Calculated properties

Compound	Space group	Functional	Result	experiment
TiTe4	P4/mcc	PBEsol	frequency of the lowest Γ-point optical mode (negative values denote imaginary frequencies) 66.59 cm^-1; linear CTE α<sub>avg</sub> (300 K) 13.62 ×10⁻⁶ K⁻¹; heat-capacity-weighted average of the mode Grüneisen parameters at 300 K 0.984; constant-pressure heat capacity (Cp) at 300 K 122.55 J/(mol K); entropy at 298.15 K 204.35 J/(mol K)	-
RhPS	P2<sub>1</sub>3	PET-OMAD-S (machine-learned potential)	frequency of the lowest Γ-point optical mode (negative values denote imaginary frequencies) 160.4 cm^-1; linear CTE α<sub>avg</sub> (300 K) 6.169 ×10⁻⁶ K⁻¹; heat-capacity-weighted average of the mode Grüneisen parameters at 300 K 1.305; constant-pressure heat capacity (Cp) at 300 K 63.27 J/(mol K); entropy at 298.15 K 60.54 J/(mol K)	-
ZrB	Cmcm	PBEsol	frequency of the lowest Γ-point optical mode (negative values denote imaginary frequencies) 216.0 cm^-1; linear CTE α<sub>avg</sub> (300 K) 6.026 ×10⁻⁶ K⁻¹; heat-capacity-weighted average of the mode Grüneisen parameters at 300 K 1.273; constant-pressure heat capacity (Cp) at 300 K 39.96 J/(mol K); entropy at 298.15 K 38.46 J/(mol K)	-
In<sub>3</sub>NPAs	Imm2	PET-OMAD-S (machine-learned potential)	frequency of the lowest Γ-point optical mode (negative values denote imaginary frequencies) 47.22 cm^-1; linear CTE α<sub>avg</sub> (300 K) 4.668 ×10⁻⁶ K⁻¹; heat-capacity-weighted average of the mode Grüneisen parameters at 300 K 0.639; constant-pressure heat capacity (Cp) at 300 K 134.94 J/(mol K); entropy at 298.15 K 195.18 J/(mol K)	-
Be<sub>4</sub>CdS<sub>5</sub>	I-4m2	PET-OMAD-S (machine-learned potential)	frequency of the lowest Γ-point optical mode (negative values denote imaginary frequencies) 66.05 cm^-1; linear CTE α<sub>avg</sub> (300 K) 5.133 ×10⁻⁶ K⁻¹; heat-capacity-weighted average of the mode Grüneisen parameters at 300 K 0.647; constant-pressure heat capacity (Cp) at 300 K 194.3 J/(mol K); entropy at 298.15 K 202.8 J/(mol K)	-
Nb<sub>3</sub>Al<sub>5</sub>	Cmmm	PBEsol	frequency of the lowest Γ-point optical mode (negative values denote imaginary frequencies) 131.4 cm^-1; linear CTE α<sub>avg</sub> (300 K) 8.493 ×10⁻⁶ K⁻¹; heat-capacity-weighted average of the mode Grüneisen parameters at 300 K 1.550; constant-pressure heat capacity (Cp) at 300 K 183.04 J/(mol K); entropy at 298.15 K 200.80 J/(mol K)	-
Ga4P2AsSb	I-4	r2SCAN	frequency of the lowest Γ-point optical mode (negative values denote imaginary frequencies) 82.53 cm^-1; linear CTE α<sub>avg</sub> (300 K) 5.580 ×10⁻⁶ K⁻¹; heat-capacity-weighted average of the mode Grüneisen parameters at 300 K 0.761; constant-pressure heat capacity (Cp) at 300 K 182.08 J/(mol K); entropy at 298.15 K 240.88 J/(mol K)	-
Cu	R-3m	PBEsol	frequency of the lowest Γ-point optical mode (negative values denote imaginary frequencies) 100.3 cm^-1; linear CTE α<sub>avg</sub> (300 K) 14.15 ×10⁻⁶ K⁻¹; heat-capacity-weighted average of the mode Grüneisen parameters at 300 K 2.034; constant-pressure heat capacity (Cp) at 300 K 24.27 J/(mol K); entropy at 298.15 K 31.42 J/(mol K)	Cu (Fm-3m): Grüneisen parameter 1.9 (298 K, thermal expansion); Cu (fcc, Fm-3m): heat capacity 24.44 J/(mol K), standard entropy 33.3 J/(mol K) (298 K); Cu (phase not stated): linear thermal expansion coefficient 16.5 10⁻⁶/K (mean, mostly over 0-100 C)
wurtzite GaP	-	PET-OMAD-S (machine-learned potential)	frequency of the lowest Γ-point optical mode (negative values denote imaginary frequencies) 70.45 cm^-1; linear CTE α<sub>avg</sub> (300 K) 6.141 ×10⁻⁶ K⁻¹; linear thermal expansivity normal to the c-axis at 300 K 6.087 ×10⁻⁶ K⁻¹; linear expansion coefficient α<sub>∥c</sub> at 300 K 6.249 ×10⁻⁶ K⁻¹; heat-capacity-weighted average of the mode Grüneisen parameters at 300 K 0.788; constant-pressure heat capacity (Cp) at 300 K 44.14 J/(mol K)	GaP (F-43m): Grüneisen parameter 0.76 (high-temperature value, thermal expansion), heat capacity 43.2 J/(mol K) (300 K); GaP (cubic, F-43m): linear thermal expansion coefficient 5.3 10⁻⁶/K; GaP (zincblende, F-43m): linear thermal expansion coefficient 5.3 10⁻⁶/K (300 K), linear thermal expansion coefficient 5.3 10⁻⁶/K (single crystal, 300 K, n-type, 1-8e16 cm-3)
Al<sub>2</sub>SiTe	I-42d	PBEsol	frequency of the lowest Γ-point optical mode (negative values denote imaginary frequencies) 69.15 cm^-1; linear CTE α<sub>avg</sub> (300 K) 3.341 ×10⁻⁶ K⁻¹; heat-capacity-weighted average of the mode Grüneisen parameters at 300 K 0.407; constant-pressure heat capacity (Cp) at 300 K 88.40 J/(mol K); entropy at 298.15 K 118.88 J/(mol K)	-
CrB-type NiB	-	PET-OMAD-S (machine-learned potential)	frequency of the lowest Γ-point optical mode (negative values denote imaginary frequencies) 209.4 cm^-1; linear CTE α<sub>avg</sub> (300 K) 7.976 ×10⁻⁶ K⁻¹; heat-capacity-weighted average of the mode Grüneisen parameters at 300 K 1.643; constant-pressure heat capacity (Cp) at 300 K 37.42 J/(mol K); entropy at 298.15 K 34.12 J/(mol K)	heat capacity 34.63 J/(mol K) (298.15 K), standard entropy 30.1 J/(mol K) (298 K)
Ca<sub>2</sub>AuPd	P4/mmm	PBEsol	frequency of the lowest Γ-point optical mode (negative values denote imaginary frequencies) 27.43 cm^-1; linear CTE α<sub>avg</sub> (300 K) 19.14 ×10⁻⁶ K⁻¹; heat-capacity-weighted average of the mode Grüneisen parameters at 300 K 1.860; constant-pressure heat capacity (Cp) at 300 K 100.84 J/(mol K); entropy at 298.15 K 179.84 J/(mol K)	-
Ga<sub>2</sub>Al<sub>3</sub>As<sub>5</sub>	Imm2	PET-OMAD-S (machine-learned potential)	frequency of the lowest Γ-point optical mode (negative values denote imaginary frequencies) 64.12 cm^-1; linear CTE α<sub>avg</sub> (300 K) 4.116 ×10⁻⁶ K⁻¹; heat-capacity-weighted average of the mode Grüneisen parameters at 300 K 0.494; constant-pressure heat capacity (Cp) at 300 K 226.7 J/(mol K); entropy at 298.15 K 308.4 J/(mol K)	-
MgNbRuIr	F-43m	PBEsol	frequency of the lowest Γ-point optical mode (negative values denote imaginary frequencies) 183.3 cm^-1; linear CTE α<sub>avg</sub> (300 K) 6.632 ×10⁻⁶ K⁻¹; heat-capacity-weighted average of the mode Grüneisen parameters at 300 K 1.758; constant-pressure heat capacity (Cp) at 300 K 91.96 J/(mol K); entropy at 298.15 K 113.16 J/(mol K)	-
post-perovskite CaPtO<sub>3</sub>	-	PBEsol	frequency of the lowest Γ-point optical mode (negative values denote imaginary frequencies) 103.7 cm^-1; linear CTE α<sub>avg</sub> (300 K) 7.514 ×10⁻⁶ K⁻¹; heat-capacity-weighted average of the mode Grüneisen parameters at 300 K 1.336; constant-pressure heat capacity (Cp) at 300 K 95.60 J/(mol K); entropy at 298.15 K 90.90 J/(mol K)	Grüneisen parameter 1.16 (291 K, expansion and compression by neutron powder diffraction)
Mg2Ge	Pnma	PBEsol	frequency of the lowest Γ-point optical mode (negative values denote imaginary frequencies) 60.67 cm^-1; linear CTE α<sub>avg</sub> (300 K) 20.18 ×10⁻⁶ K⁻¹; heat-capacity-weighted average of the mode Grüneisen parameters at 300 K 1.693; constant-pressure heat capacity (Cp) at 300 K 72.69 J/(mol K); entropy at 298.15 K 97.74 J/(mol K)	Mg2Ge (Fm-3m): linear thermal expansion coefficient 15 10⁻⁶/K (300 K), Grüneisen parameter 1.38 (high-temperature value, thermal expansion), heat capacity 16.62 cal/(mol K) (298 K), standard entropy 20.67 cal/(mol K) (298 K)
MgGa2Se4	P-42m	r2SCAN	frequency of the lowest Γ-point optical mode (negative values denote imaginary frequencies) 84.02 cm^-1; linear CTE α<sub>avg</sub> (300 K) 7.320 ×10⁻⁶ K⁻¹; heat-capacity-weighted average of the mode Grüneisen parameters at 300 K 0.616; constant-pressure heat capacity (Cp) at 300 K 163.94 J/(mol K); entropy at 298.15 K 243.39 J/(mol K)	-
HfRuSi	Pnma	PET-OMAD-S (machine-learned potential)	frequency of the lowest Γ-point optical mode (negative values denote imaginary frequencies) 88.33 cm^-1; linear CTE α<sub>avg</sub> (300 K) 8.056 ×10⁻⁶ K⁻¹; heat-capacity-weighted average of the mode Grüneisen parameters at 300 K 1.857; constant-pressure heat capacity (Cp) at 300 K 68.58 J/(mol K); entropy at 298.15 K 89.31 J/(mol K)	-
MgYPdCu	F-43m	PET-OMAD-S (machine-learned potential)	frequency of the lowest Γ-point optical mode (negative values denote imaginary frequencies) 81.33 cm^-1; linear CTE α<sub>avg</sub> (300 K) 16.46 ×10⁻⁶ K⁻¹; heat-capacity-weighted average of the mode Grüneisen parameters at 300 K 1.883; constant-pressure heat capacity (Cp) at 300 K 98.36 J/(mol K); entropy at 298.15 K 159.76 J/(mol K)	-
Ag3Ga	P-6m2	PBEsol	frequency of the lowest Γ-point optical mode (negative values denote imaginary frequencies) 56.79 cm^-1; linear CTE α<sub>avg</sub> (300 K) 18.97 ×10⁻⁶ K⁻¹; linear thermal expansivity normal to the c-axis at 300 K 18.89 ×10⁻⁶ K⁻¹; linear expansion coefficient α<sub>∥c</sub> at 300 K 19.14 ×10⁻⁶ K⁻¹; heat-capacity-weighted average of the mode Grüneisen parameters at 300 K 2.520; constant-pressure heat capacity (Cp) at 300 K 102.08 J/(mol K)	-
Ni<sub>2</sub>GaAl	Fm-3m	PBEsol	frequency of the lowest Γ-point optical mode (negative values denote imaginary frequencies) 161.6 cm^-1; linear CTE α<sub>avg</sub> (300 K) 13.46 ×10⁻⁶ K⁻¹; heat-capacity-weighted average of the mode Grüneisen parameters at 300 K 2.173; constant-pressure heat capacity (Cp) at 300 K 95.40 J/(mol K); entropy at 298.15 K 119.48 J/(mol K)	-
TiWN<sub>2</sub>	Pmm2	PET-OMAD-S (machine-learned potential)	frequency of the lowest Γ-point optical mode (negative values denote imaginary frequencies) 242.9 cm^-1; linear CTE α<sub>avg</sub> (300 K) 5.311 ×10⁻⁶ K⁻¹; heat-capacity-weighted average of the mode Grüneisen parameters at 300 K 1.598; constant-pressure heat capacity (Cp) at 300 K 72.96 J/(mol K); entropy at 298.15 K 60.12 J/(mol K)	-
Sr<sub>2</sub>CuO<sub>2</sub>I	R-3m	PET-OMAD-S (machine-learned potential)	frequency of the lowest Γ-point optical mode (negative values denote imaginary frequencies) 51.34 cm^-1; linear CTE α<sub>avg</sub> (300 K) 12.83 ×10⁻⁶ K⁻¹; heat-capacity-weighted average of the mode Grüneisen parameters at 300 K 1.108; constant-pressure heat capacity (Cp) at 300 K 134.88 J/(mol K); entropy at 298.15 K 203.64 J/(mol K)	-
GaAlO<sub>3</sub>	R3c	r2SCAN	frequency of the lowest Γ-point optical mode (negative values denote imaginary frequencies) 200.8 cm^-1; linear CTE α<sub>avg</sub> (300 K) 5.720 ×10⁻⁶ K⁻¹; heat-capacity-weighted average of the mode Grüneisen parameters at 300 K 1.338; constant-pressure heat capacity (Cp) at 300 K 86.00 J/(mol K); entropy at 298.15 K 64.45 J/(mol K)	-